DFT (r2SCAN) predicts that C$_2$La$_2$N$_4$O (space group No. 15) has a constant-volume heat capacity (Cv, 50 K) of 29.7 J/(mol K), a constant-volume heat capacity (Cv, 100 K) of 79.2 J/(mol K), a constant-volume heat capacity (Cv, 200 K) of 132.3 J/(mol K), a constant-volume heat capacity (Cv, 298 K) of 157.5 J/(mol K), a constant-volume heat capacity (Cv, 600 K) of 191.7 J/(mol K) and a constant-volume heat capacity (Cv, 1000 K) of 207.9 J/(mol K).

DFT (r2SCAN) predicts that AlO$_4$Ta (space group No. 109) has a constant-volume heat capacity (Cv, 50 K) of 10.8 J/(mol K), a constant-volume heat capacity (Cv, 100 K) of 33.6 J/(mol K), a constant-volume heat capacity (Cv, 200 K) of 78.6 J/(mol K), a constant-volume heat capacity (Cv, 298 K) of 105.6 J/(mol K), a constant-volume heat capacity (Cv, 600 K) of 135.6 J/(mol K) and a constant-volume heat capacity (Cv, 1000 K) of 144.0 J/(mol K). Experiment gives AlO4Ta (C2/m) a heat capacity of 97.08 J/(mol K) (polycrystal, 273 K, DSC).

DFT (r2SCAN) gives argutite (GeO$_2$) a constant-volume heat capacity (Cv, 50 K) of 2.7 J/(mol K), a constant-volume heat capacity (Cv, 100 K) of 14.1 J/(mol K), a constant-volume heat capacity (Cv, 200 K) of 36.3 J/(mol K), a constant-volume heat capacity (Cv, 298 K) of 50.4 J/(mol K), a constant-volume heat capacity (Cv, 600 K) of 66.9 J/(mol K) and a constant-volume heat capacity (Cv, 1000 K) of 71.7 J/(mol K). Experiment gives it a heat capacity of 50.166 J/(mol K) (crII, 298.15 K).

DFT (r2SCAN) predicts that La6UO12 (space group R-3) has a constant-volume heat capacity (Cv, 50 K) of 78 J/(mol K), a constant-volume heat capacity (Cv, 100 K) of 198 J/(mol K), a constant-volume heat capacity (Cv, 200 K) of 340 J/(mol K), a constant-volume heat capacity (Cv, 298 K) of 401 J/(mol K), a constant-volume heat capacity (Cv, 600 K) of 452 J/(mol K) and a constant-volume heat capacity (Cv, 1000 K) of 466 J/(mol K).

DFT (r2SCAN) predicts that Ca$_3$Cu$_2$P$_4$Zn$_2$ (space group No. 164) has a constant-volume heat capacity (Cv, 50 K) of 58 J/(mol K), a constant-volume heat capacity (Cv, 100 K) of 152 J/(mol K), a constant-volume heat capacity (Cv, 200 K) of 229 J/(mol K), a constant-volume heat capacity (Cv, 298 K) of 252 J/(mol K), a constant-volume heat capacity (Cv, 600 K) of 268 J/(mol K) and a constant-volume heat capacity (Cv, 1000 K) of 272 J/(mol K).

r2SCAN+U predicts that FeO$_6$PdSb (space group No. 163) has a constant-volume heat capacity (Cv, 50 K) of 15.3 J/(mol K), a constant-volume heat capacity (Cv, 100 K) of 54.0 J/(mol K), a constant-volume heat capacity (Cv, 200 K) of 122.4 J/(mol K), a constant-volume heat capacity (Cv, 298 K) of 162.9 J/(mol K), a constant-volume heat capacity (Cv, 600 K) of 205.2 J/(mol K) and a constant-volume heat capacity (Cv, 1000 K) of 216.9 J/(mol K).

r2SCAN+U gives AlMoO$_3$ (space group No. 11) a constant-volume heat capacity (Cv, 50 K) of 7.5 J/(mol K), a constant-volume heat capacity (Cv, 100 K) of 26.5 J/(mol K), a constant-volume heat capacity (Cv, 200 K) of 64.0 J/(mol K), a constant-volume heat capacity (Cv, 298 K) of 87.5 J/(mol K), a constant-volume heat capacity (Cv, 600 K) of 112.5 J/(mol K) and a constant-volume heat capacity (Cv, 1000 K) of 120.0 J/(mol K).

DFT (r2SCAN) gives CsPO2F2 (space group Pnma) a constant-volume heat capacity (Cv, 50 K) of 54.6 J/(mol K), a constant-volume heat capacity (Cv, 100 K) of 72.6 J/(mol K), a constant-volume heat capacity (Cv, 200 K) of 94.8 J/(mol K), a constant-volume heat capacity (Cv, 298 K) of 110.4 J/(mol K), a constant-volume heat capacity (Cv, 600 K) of 133.2 J/(mol K) and a constant-volume heat capacity (Cv, 1000 K) of 142.8 J/(mol K).

DFT (r2SCAN) gives Mg$_2$NSb (space group No. 194) a constant-volume heat capacity (Cv, 50 K) of 21.6 J/(mol K), a constant-volume heat capacity (Cv, 100 K) of 41.2 J/(mol K), a constant-volume heat capacity (Cv, 200 K) of 69.6 J/(mol K), a constant-volume heat capacity (Cv, 298 K) of 82.8 J/(mol K), a constant-volume heat capacity (Cv, 600 K) of 94.8 J/(mol K) and a constant-volume heat capacity (Cv, 1000 K) of 98.0 J/(mol K).

DFT (r2SCAN) gives MgRuF6 (space group R-3) a constant-volume heat capacity (Cv, 50 K) of 26.4 J/(mol K), a constant-volume heat capacity (Cv, 100 K) of 73.6 J/(mol K), a constant-volume heat capacity (Cv, 200 K) of 133.6 J/(mol K), a constant-volume heat capacity (Cv, 298 K) of 161.6 J/(mol K), a constant-volume heat capacity (Cv, 600 K) of 188.0 J/(mol K) and a constant-volume heat capacity (Cv, 1000 K) of 195.2 J/(mol K).

DFT (r2SCAN) predicts that CuNbTe$_2$ (space group No. 11) has a constant-volume heat capacity (Cv, 50 K) of 35.6 J/(mol K), a constant-volume heat capacity (Cv, 100 K) of 70.8 J/(mol K), a constant-volume heat capacity (Cv, 200 K) of 90.8 J/(mol K), a constant-volume heat capacity (Cv, 298 K) of 95.6 J/(mol K), a constant-volume heat capacity (Cv, 600 K) of 98.8 J/(mol K) and a constant-volume heat capacity (Cv, 1000 K) of 99.2 J/(mol K).

DFT (r2SCAN) gives Hf$_2$Lu$_2$O$_7$ (space group No. 12) a constant-volume heat capacity (Cv, 50 K) of 50 J/(mol K), a constant-volume heat capacity (Cv, 100 K) of 108 J/(mol K), a constant-volume heat capacity (Cv, 200 K) of 179 J/(mol K), a constant-volume heat capacity (Cv, 298 K) of 216 J/(mol K), a constant-volume heat capacity (Cv, 600 K) of 255 J/(mol K) and a constant-volume heat capacity (Cv, 1000 K) of 267 J/(mol K).

r2SCAN+U predicts that FeMnO$_6$Sb (space group No. 102) has a constant-volume heat capacity (Cv, 50 K) of 12.6 J/(mol K), a constant-volume heat capacity (Cv, 100 K) of 50.4 J/(mol K), a constant-volume heat capacity (Cv, 200 K) of 120.6 J/(mol K), a constant-volume heat capacity (Cv, 298 K) of 161.1 J/(mol K), a constant-volume heat capacity (Cv, 600 K) of 204.3 J/(mol K) and a constant-volume heat capacity (Cv, 1000 K) of 216.9 J/(mol K).

r2SCAN+rVV10 gives AgAs$_2$F$_{12}$ (space group No. 2) a constant-volume heat capacity (Cv, 50 K) of 72 J/(mol K), a constant-volume heat capacity (Cv, 100 K) of 138 J/(mol K), a constant-volume heat capacity (Cv, 200 K) of 237 J/(mol K), a constant-volume heat capacity (Cv, 298 K) of 291 J/(mol K), a constant-volume heat capacity (Cv, 600 K) of 348 J/(mol K) and a constant-volume heat capacity (Cv, 1000 K) of 364 J/(mol K).

r2SCAN+rVV10 predicts that In2Te2Se (space group Cc) has a constant-volume heat capacity (Cv, 50 K) of 63.0 J/(mol K), a constant-volume heat capacity (Cv, 100 K) of 97.5 J/(mol K), a constant-volume heat capacity (Cv, 200 K) of 116.5 J/(mol K), a constant-volume heat capacity (Cv, 298 K) of 121.0 J/(mol K), a constant-volume heat capacity (Cv, 600 K) of 123.5 J/(mol K) and a constant-volume heat capacity (Cv, 1000 K) of 124.5 J/(mol K).

DFT (r2SCAN) gives AsCaCu (space group No. 194) a constant-volume heat capacity (Cv, 50 K) of 22.2 J/(mol K), a constant-volume heat capacity (Cv, 100 K) of 49.8 J/(mol K), a constant-volume heat capacity (Cv, 200 K) of 66.9 J/(mol K), a constant-volume heat capacity (Cv, 298 K) of 71.1 J/(mol K), a constant-volume heat capacity (Cv, 600 K) of 73.8 J/(mol K) and a constant-volume heat capacity (Cv, 1000 K) of 74.4 J/(mol K).

DFT (r2SCAN) predicts that Ca$_2$O$_6$ScTa (space group No. 14) has a constant-volume heat capacity (Cv, 50 K) of 24 J/(mol K), a constant-volume heat capacity (Cv, 100 K) of 79 J/(mol K), a constant-volume heat capacity (Cv, 200 K) of 158 J/(mol K), a constant-volume heat capacity (Cv, 298 K) of 196 J/(mol K), a constant-volume heat capacity (Cv, 600 K) of 233 J/(mol K) and a constant-volume heat capacity (Cv, 1000 K) of 243 J/(mol K).

DFT (r2SCAN) gives CaO$_{24}$P$_6$Ti$_4$ (space group No. 148) a constant-volume heat capacity (Cv, 50 K) of 77 J/(mol K), a constant-volume heat capacity (Cv, 100 K) of 214 J/(mol K), a constant-volume heat capacity (Cv, 200 K) of 427 J/(mol K), a constant-volume heat capacity (Cv, 298 K) of 560 J/(mol K), a constant-volume heat capacity (Cv, 600 K) of 752 J/(mol K) and a constant-volume heat capacity (Cv, 1000 K) of 822 J/(mol K).

DFT (r2SCAN) gives B$_8$O (space group No. 8) a constant-volume heat capacity (Cv, 50 K) of 0.9 J/(mol K), a constant-volume heat capacity (Cv, 100 K) of 9.0 J/(mol K), a constant-volume heat capacity (Cv, 200 K) of 46.8 J/(mol K), a constant-volume heat capacity (Cv, 298 K) of 92.7 J/(mol K), a constant-volume heat capacity (Cv, 600 K) of 171.9 J/(mol K) and a constant-volume heat capacity (Cv, 1000 K) of 202.5 J/(mol K).

DFT (r2SCAN) gives B$_6$CLi (space group No. 38) a constant-volume heat capacity (Cv, 50 K) of 0.8 J/(mol K), a constant-volume heat capacity (Cv, 100 K) of 10.4 J/(mol K), a constant-volume heat capacity (Cv, 200 K) of 49.6 J/(mol K), a constant-volume heat capacity (Cv, 298 K) of 89.6 J/(mol K), a constant-volume heat capacity (Cv, 600 K) of 156.0 J/(mol K) and a constant-volume heat capacity (Cv, 1000 K) of 181.6 J/(mol K).

DFT (r2SCAN) predicts that orthorhombic BaH$_2$ has a constant-volume heat capacity (Cv, 50 K) of 15.9 J/(mol K), a constant-volume heat capacity (Cv, 100 K) of 22.5 J/(mol K), a constant-volume heat capacity (Cv, 200 K) of 33.6 J/(mol K), a constant-volume heat capacity (Cv, 298 K) of 45.6 J/(mol K), a constant-volume heat capacity (Cv, 600 K) of 64.2 J/(mol K) and a constant-volume heat capacity (Cv, 1000 K) of 70.5 J/(mol K). Experimentally, it has a heat capacity of 46 J/(mol K) (298 K).

r2SCAN+rVV10 gives Ca$_2$In$_2$S$_5$ (space group No. 164) a constant-volume heat capacity (Cv, 50 K) of 54.9 J/(mol K), a constant-volume heat capacity (Cv, 100 K) of 122.4 J/(mol K), a constant-volume heat capacity (Cv, 200 K) of 185.4 J/(mol K), a constant-volume heat capacity (Cv, 298 K) of 205.2 J/(mol K), a constant-volume heat capacity (Cv, 600 K) of 219.6 J/(mol K) and a constant-volume heat capacity (Cv, 1000 K) of 222.3 J/(mol K).

DFT (r2SCAN) gives N$_5$Nb$_4$ (space group No. 87) a constant-volume heat capacity (Cv, 50 K) of 22.5 J/(mol K), a constant-volume heat capacity (Cv, 100 K) of 65.7 J/(mol K), a constant-volume heat capacity (Cv, 200 K) of 129.6 J/(mol K), a constant-volume heat capacity (Cv, 298 K) of 167.4 J/(mol K), a constant-volume heat capacity (Cv, 600 K) of 207.0 J/(mol K) and a constant-volume heat capacity (Cv, 1000 K) of 217.8 J/(mol K).

DFT (r2SCAN) gives Sm2SiO4Te (space group Pbcm) a constant-volume heat capacity (Cv, 50 K) of 37.6 J/(mol K), a constant-volume heat capacity (Cv, 100 K) of 80.0 J/(mol K), a constant-volume heat capacity (Cv, 200 K) of 128.0 J/(mol K), a constant-volume heat capacity (Cv, 298 K) of 152.8 J/(mol K), a constant-volume heat capacity (Cv, 600 K) of 183.2 J/(mol K) and a constant-volume heat capacity (Cv, 1000 K) of 192.8 J/(mol K).